First-principles data

hybrid DFT (HSE06) predicts that Ba2O in Ibam has a density of 3.20 g/cm³.

DFT (PBE) predicts that Rb3AuGe4 in Pmmn has a density of 4.47 g/cm³, an energy above competing phases of -62 meV/atom and a cohesive energy of 2.81 eV/atom.

hybrid DFT (HSE06) gives YF3 (yttrium(III) fluoride) in No. 63 a volume of 12.1 Å³ per atom. In experiments on YF3 (Pnma), the volume is 11.96 Å³/atom (diffraction).

DFT (PBEsol) gives cubic dimagnesium germanide (remark: without LO-TO splitting) a highest zone-center phonon frequency of 254 cm⁻¹.

r2SCAN with spin-orbit coupling in second variation predicts that Fe2GaIrO6 in No. 146 has an orbital moment of the most magnetic atom in r2SCAN of 0.009 μB.

DFT (PBE) predicts that SrAl5 in No. 191 has a volume of 21.0 Å³ per atom.

DFT (PBEsol) predicts that TaRe2 in No. 139 has a lowest optical phonon at the zone centre (negative if imaginary) of 121.6 cm⁻¹.

optB86b-vdW gives RuIrAgCu in No. 156 a density of states within about 0.2 eV of the Fermi level of 0.778 states/eV per atom and a mean Fermi velocity of 4.627 10⁵ m/s.

DFT (r2SCAN) gives BaSr3Al8 in Pmm2 a volume of 25.7 Å³ per atom.

DFT (PBEsol) gives α-elemental gallium a lattice constant a of 4.476 Å, a lattice constant b of 7.593 Å, a lattice constant c of 4.486 Å, a density of 6.074 g/cm³, a mean distance to the nearest neighbour of 2.483 Å and a shortest distance from Ga to its first shell of neighbours of 2.483 Å. Experimentally, it has a = 4.52 Å (A11, 293 K, on the paper's own axes) and a density of 5.907 g/cm³ (orthorhombic, A11).

DFT (r2SCAN) gives B2 MgAu in No. 221 a density of states within about 0.2 eV of the Fermi level of 0.258 states/eV per atom and a mean Fermi velocity of 13.66 10⁵ m/s.

DFT (PBEsol) gives 3R-copper aluminum dioxide (at 8 GPa) a static dielectric constant of 9.5. In the lab, CuAlO2 (R-3m) at ambient pressure shows a static permittivity of 5.5 (single crystal, along c, polarized infrared reflectance).

DFT (PBEsol) gives ScAgS2 in No. 156 a lowest optical phonon at the zone centre (negative if imaginary) of 60.81 cm⁻¹, a mean electronic relative permittivity of 8.896 and a long-wavelength refractive index (mean over directions) of 2.983.

DFT (r2SCAN) gives CoNiGe2 in No. 123 a formation energy of 0.09 eV per atom.

DFT (PBE) gives LaB2C2 in P4/mbm a volume of 11.6 Å³ per atom. In the lab, it shows a volume of 11.55 Å³/atom (diffraction).

DD-r2SCANH with spin-orbit coupling predicts that Hg4B6O13 in No. 217 has an excess of the least direct gap over the band gap by DD-r2SCANH of 0.03 eV.

DFT (r2SCAN) predicts that ScInN2 in P3m1 has a volume of 14.9 Å³ per atom.

r2SCAN+rVV10 predicts that Sr4Al6O13 in No. 217 has a volume of 16.1 Å³ per atom.

r2SCAN+rVV10 gives BiAl2SbO6 in No. 27 a theoretical least direct gap of 2.50 eV.

DFT (r2SCAN) gives Na2BiAuO4 in C2/m a bulk modulus of 53 GPa.

hybrid DFT (HSE06) predicts that LiSr2NiN2 in Pmmm has a density of 4.30 g/cm³.

r2SCAN+rVV10 gives Na2(HF)4F2·H2O in No. 5 a density of 2.02 g/cm³, an energy above competing phases of 44 meV/atom and a cohesive energy of 3.56 eV/atom.

DFT (r2SCAN) gives CaHgSn in No. 186 a formation energy of -0.60 eV per atom.

DFT (r2SCAN) predicts that Ti3C2N in No. 194 has a density of 5.00 g/cm³, a cohesive energy of 6.93 eV/atom and a states at Fermi level of 0.24 per eV per atom.